Computed values

| Formula | Space group | System | Method | Result | observed |
|---|---|---|---|---|---|
| ThPuTe2 | Fm-3m | - | DFT-r2SCAN | crystal density 10.71 g/cm³; decomposition energy ΔEd (compound minus competing phases) 5 meV per atom; E_coh 4.79 eV/atom | - |
| Cr2VO6 | P42/mnm | - | DFT-HSE06 | HSE06 band gap 0.00 eV | - |
| SbAsO3 | P21/c | - | DFT-r2SCAN | average volume per atom 16.9 Å^3/atom | volume = 16.33 Å³/atom (diffraction) |
| CaLiNiP2 | I-4m2 | - | BLYP | lowest optical-branch frequency at the BZ center (negative for an imaginary mode) 140.4 cm⁻¹ | - |
| GaSb with 20% GaAs, doped with 10^19.7 cm⁻³ Zn, grown at 700 °C with anion share 0.42 | - | - | HSE (33% exact exchange) with PBEsol spin-orbit shift | acceptor transition level relative to the VBM 0.0132 eV | - |
| Sm2VO4(PO4) | I-4m2 | - | DFT-r2SCAN | average volume per atom 13.4 Å^3/atom | - |
| Cs5Co2O7 | Cmce | - | r2SCAN+U | magnetic moment per atom 0.07 μ_B/atom | - |
| CaCO3 | C2/c | - | DFT-r2SCAN | bulk modulus K 79 GPa | CaCO3 (calcite, R-3c): bulk modulus = 76.8 GPa (isotropic polycrystalline average) |
| HfNF | R-3m | - | r2SCAN+rVV10 | crystal density 10.26 g/cm³; decomposition energy ΔEd (compound minus competing phases) 38 meV per atom; E_coh 6.98 eV/atom | - |
| Ba2GeSe4 | P21/m | - | DFT-PBE | enthalpy of formation -1.34 eV/atom | - |
| titanium monoselenide (TiSe) | P63/mmc | - | DFT-PBEsol | crystal density 6.39 g/cm³; total density of states (TDOS) at EF 0.63 per eV per atom | - |
| Mg2ZnO3 | I4/mmm | +2.25% biaxial strain in the (001) plane | DFT-PBEsol | elastic constant C13 109.6 GPa; elastic constant C33 311.6 GPa; elastic constant C44 121.1 GPa; E_strained − E_unstrained 7.525 meV per atom; average in-plane stress (σxx + σyy)/2 (tensile > 0) 5.844 GPa; Poisson's ratio νH in the Hill approximation 0.234 | - |